formula & symmetry & case & functional & result \\
\hline
C10H8MnO6 & No. 15 & - & r2SCAN+rVV10 & upper limit of the phonon spectrum 3209 1/cm; ⟨ωph⟩ 1018 1/cm; Debye temp. (from avg. phonon frequency) 1952 K; widest phononic band gap 1364 1/cm; zero-point energy (ZPE) 189.2 meV/atom; cv at 298 K 0.937 J g⁻¹ K⁻¹ \\
As2BaO6 & No. 193 & at 300 K & DFT-r2SCAN & third-order anharmonic force in classically sampled thermal configurations as a percent of the harmonic force 11; 100 × τ_4ph⁻¹/τ_total⁻¹ for heat-carrying modes 3; wave-like tunneling share of κL in percent 2 \\
Ca2GaLu3O12Si2 & No. 142 & - & an estimate of Ce³⁺'s light (PBEsol ΔSCF and a learned potential's force constants) & estimated Stokes shift of the Ce³⁺ emission 0.29 eV; estimated FWHM of each of the two Ce³⁺ emission bands at room temperature 224 meV \\
NiP2Ti & No. 194 & - & DFT-r2SCAN & hyperbolic bandwidth 0.00 eV; chroma C* 8; perceptual lightness L* 73; a* value 5; yellowness (b*) 6; minimum principal-axis plasma energy ħω_p,min 3.74 eV \\